cubic Mg₃O₁₂Sr₃Te₂ [Ia3̄d, No. 230] was studied in r2SCAN+rVV10, where its volume equals 13.3 Å³ per atom.
hexagonal Ga₃Ta₂Zr₃ [P6₃/mcm, No. 193] was studied in r²SCAN, where its volume equals 18.8 Å³ per atom.
Within PET-OMAD-S (machine-learned potential), rhombohedral As₂In₅N₂P [R3m, No. 160] (+2.4% equibiaxial strain in (0001)) is found to have a volume of 22.9 Å³ per atom.
Within r2SCAN+rVV10, monoclinic O₂Te [C2/c, No. 15] is found to have a volume of 15.3 Å³ per atom. Experiment gives O2Te (P41212) a volume of 14.66 Å³/atom (diffraction).
Within r²SCAN, tetragonal Sc₃Zn₂Zr [P4/mmm, No. 123] is found to have a volume of 20.4 Å³ per atom.
LuN [Fm-3m] was studied in HSE06, where its volume equals 13.6 Å³ per atom. Measurements on LuN (Fm-3m) find a volume of 13.53 Å³/atom (diffraction).
Within r2SCAN+rVV10, HgSn [Pm-3m] is found to have a volume of 25.2 Å³ per atom.
monoclinic CdCl₃Li [P2₁/m, No. 11] was studied in r²SCAN, where its volume equals 23.9 Å³ per atom.
RbBaPS4 [Pnma] was studied in r2SCAN+rVV10, where its volume equals 27.5 Å³ per atom.
Within r2SCAN+rVV10, cubic H₂La is found to have a volume of 15.0 Å³ per atom. Experimentally, it has a volume of 15.00 Å³/atom (diffraction).
Within r²SCAN, orthorhombic CaGaMgPt [Cmc2₁, No. 36] is found to have a volume of 20.6 Å³ per atom.
Within r²SCAN, CaZn2(O2)(PO4)2 [C2/c] is found to have a volume of 13.6 Å³ per atom.